Within r²SCAN, tetragonal Bi2SF4 (P42/mnm) (remark: has imaginary modes) is found to have a min. phonon freq. (imag. as negative) of -89 1/cm and a phonon cutoff frequency of 394 1/cm.
monoclinic NiSc2B4O10 (P21/c) was studied in HSE, where its calculated direct gap Eg^dir equals 5.58 eV.
tetragonal V2ZnAl (P4/mmm) was studied in r²SCAN, where its net magnetization equals 0.0 μ_B/atom.
Within r²SCAN, the (101) surface of tetragonal La5Si3 (I4/mcm) (terminated by a half layer of La, with La and Si beneath) is found to have a shift of the outer La atoms toward the vacuum, relative to the slab midplane of -0.40 Å.
Ba2Cu3O5 (Cmmm) (double counting: fixed, bands: pbesol, kelvin: 600) was studied in PBEsol+DMFT at 600 K with a fixed double counting, paramagnetic, where its gap in the paramagnetic DMFT spectral function equals 0.0 eV, its m*/m_band (DMFT) equals 2.75, its linear specific-heat coefficient γ (DMFT, per f.u.) equals 27.6 mJ/(mol K²), its DMFT long-time local moment along one axis in the paramagnetic state, maximum over sites equals 0.42 μ_B and its largest instantaneous local magnetic moment along one axis from DMFT equals 0.835 μ_B.
Within r2SCAN+rVV10, KF (100) (Fm-3m) on top of Gd2Ti2O7 (100) (Fd-3m) is found to have an ideal work of separation (W_sep) of 0.659 J/m^2, a shortest interatomic distance across the interface of 2.05 Å and an interface dipole Δ of -2.25 eV.
Experimentally, Mg0.5Zn0.5O (alloy, P63mc) has a band gap of 4.5 eV (film). Within HSE, tetragonal ordered Mg0.5Zn0.5O (P4/nmm) (-2% biaxial strain in the (001) plane) is found to have a calculated Eg (direct) of 4.854 eV.
orthorhombic BaZn2Ti2O7 (Imm2) was studied in r²SCAN, where its formation enthalpy equals -2.8 eV atom⁻¹.